First-principles data

* FeB2 in Pnma: r²SCAN average volume per atom 7 Å3/atom; vs expt.: FeB2 (P6/mmm): volume = 8.12 Å³/atom (diffraction)
* Ga0.889In0.111Sb in F-43m, #216, statistically disordered mixed crystal: r²SCAN+rVV10 average volume per atom 29 Å3/atom